Computed values

When La5B4N9 (orthorhombic) is measured, the density is 6 g/cm³ (single crystal, X-ray density).
Task: estimate the r²SCAN result for La₅B₄N₉ (Pbcm).
Answer: shear modulus 67.5 GPa, Young's modulus 173 GPa, Poisson ratio 0.28, density 6.01 g/cm³, hydrostatic bulk modulus 133 GPa and universal anisotropy index 0.14

Q: What does r2SCAN+U give for Li3V(PO4)2 (P-1)?
A: The distance to the next valence band of its spin is 0.23 eV.

Task: estimate the BEEF-vdW result for AgGaSn (Fmmm).
Answer: density of states within about 0.2 eV of the Fermi level 0.418 states/eV per atom

Q: What does r²SCAN give for Ca3Pt3Al (Cmcm)?
A: The states at Fermi level with spin-orbit coupling is 0.39 per eV per atom and the cohesive energy with spin-orbit coupling is 4.61 eV/atom.

Q: What does r²SCAN give for MgP₂O₆ (C2/c)?
A: The vibrational free energy (50 K) is 100 meV/atom, the vibrational free energy (100 K) is 99 meV/atom, the vibrational free energy (200 K) is 93 meV/atom, the vibrational free energy (298 K) is 81 meV/atom, the vibrational free energy (600 K) is 15 meV/atom and the vibrational free energy (1000 K) is -123 meV/atom.

Task: estimate the r²SCAN result for CuPSe (Pnma).
Answer: volume 19.3 Å³ per atom

Experimentally, Sr2Si (Pnma) has a volume of 33.35 Å³/atom (diffraction).
Task: estimate the r²SCAN result for orthorhombic Sr₂Si.
Answer: volume 33.4 Å³ per atom

As measured, TiTe3O8 (Ia-3) has a density of 5.632 g/cm³ (winstanleyite, calculated from cell, X-ray).
Task: estimate the r²SCAN result for winstanleyite (TiTe₃O₈).
Answer: energy above hull 0.0 meV/atom, cohesive energy 4.50 eV/atom, density 5.48 g/cm³ and formation energy with spin-orbit coupling -1.631 eV/atom

Task: estimate the r²SCAN result for Ge₇Si₉ (Pm).
Answer: energy above hull 8 meV/atom, cohesive energy 4.31 eV/atom and density 3.73 g/cm³

Q: What does HSE give for LiZr₂(AsO₄)₃ (R3̄c)?
A: The calculated least direct gap is 5.87 eV.

Q: What does r2SCAN+rVV10 with HSE06 band edges give for Ir(001) on ZrSiO4(101) (zircon structure)?
A: The electron barrier is 3.13 eV.

Q: What does TM give for purple plague (AuAl₂) ([110] axis strained uniaxially by +1%)?
A: The density of states within about 0.2 eV of the Fermi level is 0.303 states/eV per atom, the mean Fermi velocity is 10.82 10⁵ m/s, the energy relative to the unstrained cell is 0.432 meV/atom and the uniaxial stress, positive in tension is 0.882 GPa.

Q: What does r²SCAN give for Mn₆Zn₂CN (P4/mmm) (remark: the magnetic order is undecided)?
A: The largest atomic moment is 3.27 μB, the magnetisation is 0.54 T, the size of the spin polarisation at Fermi level is 15 % and the lead of parallel spins over the best other order is -18 meV per magnetic atom.

Q: What does r2SCAN+U give for ZnMn2F6 (P42/mnm) (at 300 K)?
A: The frequency below which heat is carried (50%) is 75 cm-1 and the frequency below which heat is carried (90%) is 191 cm-1.

Q: What does HSE give for CaGa2SnN4 (I-42m)?
A: The calculated least direct gap is 2.23 eV and the calculated band gap with spin-orbit coupling is 2.22 eV.

Task: estimate the r2SCAN+rVV10 result for Ni₂Ge(001) [Pnma]/MgAl₂Se₄(0001) [R3̄m] (remark: this method failed a lab check: work of separation).
Answer: work of separation 0.712 J/m²

Task: estimate the r²SCAN result for Ca₂Ga₆Al (P3̄m1).
Answer: formation energy -0.40 eV per atom

Task: estimate the r²SCAN result for Ti₄Ni₃Rh (R3̄m).
Answer: interband ε2 (3 eV) 24 and interband ε2 (5 eV) 11

Task: estimate the r²SCAN result for the (0001) surface of TiW₂AlC₂ (P6₃/mmc) (terminated by W over C and, on the other side, terminated by Al over W).
Answer: mean surface energy 2.39 J/m² and mean tensile surface stress averaged over directions 3.8 N/m

Q: What does r2SCAN with HSE06 band edges give for F on the S site (FS) in antifluorite Na₂S (at the allowed chemical potentials that minimize its formation energy)?
A: The formation energy with Fermi level in mid gap is 0.20 eV.

Task: estimate the r²SCAN result for SrCaAu₂Al₂ (P3̄m1) (fixed SrCaAu₂Ga₂ cell).
Answer: mean distance to the nearest neighbour 2.846 Å and mean distance from the Al site to its 3 nearest neighbours 2.635 Å

Q: What does r²SCAN give for RbLiMoO4 (Cc)?
A: The bulk over shear modulus is 1.70, the longitudinal sound speed is 3.59 km/s, the transverse sound speed is 2.06 km/s, the mean sound speed is 2.29 km/s, the Debye temperature is 258 K and the minimum lattice thermal conductivity is 0.61 W/(m K).

Q: What does r²SCAN give for TiFeCo₂Ir₂Ga₂ (P4̄m2)?
A: The calculated whole band gap of the insulating spin is 0.64 eV.

Q: What does r2SCAN + spin-orbit coupling give for HfCrGa5 (P4/mmm)?
A: The magnetic anisotropy constant is -0.32 MJ/m³ and the magnetic anisotropy energy is -0.23 meV per magnetic atom.